Calculated properties

Within HSE06 + spin-orbit coupling, GaN/Al0.1875Ga0.8125N on Al0.1875Ga0.8125N(0001) is found to have a conduction-band offset (second layer minus the first layer) of 0.206 eV, a computed band gap Eg of the first layer of 3.251 eV and a computed band gap Eg of the second layer of 3.603 eV.
Within r2SCAN+rVV10, cubic Ba3SnO(110) deposited on rhombohedral zinc hexafluorostannate (01-12) (remark: this method failed a lab check: work of separation) is found to have an ideal work of separation of 1.91 J m-2.
Within r2SCAN and r2SCAN+rVV10, MgZn2Te3 (Cc) is found to have a maximum polar-mode LO frequency ωLO of 276 cm⁻¹.
Within DFT (r2SCAN), Sc2UO6 (P4_2/mnm) is found to have a density of 6.08 g/cm3, an E_hull (compound itself excluded from the hull) of -29 meV per atom and a cohesive energy (E_coh) of 7.02 eV atom⁻¹.
La3Mg2Sb3O14 (R-3m) was studied in DFT (r2SCAN), where its rigidity modulus equals 89.5 GPa, its Young's modulus of elasticity equals 226 GPa, its Poisson ratio equals 0.26, its density equals 6.08 g/cm3, its B equals 160 GPa and its universal elastic anisotropy index equals 0.03.
In the lab, CsCl (Pm-3m) shows a bulk modulus of 18.2 GPa (295 K, average of room-temperature measurements in Landolt-Börnstein). Within HSE06+D3, alpha-CsCl (Pm-3m) is found to have a bulk modulus of 20 GPa.
Within DFT (r2SCAN), La3Rh2Cu2Si4 (Immm) is found to have an interband imaginary permittivity ε″ at 0.5 eV of 46, an interband imaginary permittivity ε″ at 0.75 eV of 30, an interband imaginary permittivity ε″ at 1 eV of 30, an interband imaginary permittivity ε″ at 1.25 eV of 21, an interband imaginary permittivity ε″ at 1.5 eV of 18 and an interband imaginary permittivity ε″ at 2 eV of 13.
Mg on Er's site in NaErO2 (C2/c) (site 4e at 0 0.31 0.25, in the growth that favours it most) was studied in r2SCAN with HSE06 band edges (remark: further charges may be stable), where its midgap formation energy equals -0.50 eV.
A 2D sheet of GaAlSeS (P-3m1) (4-layer-thick film) was studied in r2SCAN+D3(BJ), where its energy of cleavage equals 0.27 J m-2.
Within DFT (r2SCAN), Ca3Zn11 (Immm) is found to have an elastic modulus c11 of 128 GPa, an elastic modulus c12 of 52.0 GPa, an elastic modulus c13 of 24.8 GPa, an elastic modulus c22 of 74.7 GPa, an elastic modulus c23 of 49.8 GPa and an elastic modulus c33 of 114 GPa.
Within DFT (r2SCAN), EuTaO4 (P2/c) is found to have an rms displacement of Eu along the a axis at 298 K of 0.061 Å, a r.m.s. amplitude of vibration of europium parallel to the b axis at 298 K of 0.065 Å, an rms thermal displacement of Eu atoms parallel to c at 298 K of 0.062 Å, an rms displacement of Ta along the a axis at 298 K of 0.057 Å, a r.m.s. amplitude of vibration of tantalum parallel to the b axis at 298 K of 0.060 Å and an rms thermal displacement of Ta atoms parallel to c at 298 K of 0.053 Å.
C15H15F2N3O4S (P-1) was studied in r2SCAN+rVV10 shifted to the HSE06 gap, where its refractive index for 589 nm light polarised at an angle of 8° to the a-axis equals 1.54, its refractive index n for 589 nm light polarised nearly perpendicular to (010) equals 1.88 and its refractive index (589 nm, 17° from c) equals 2.38.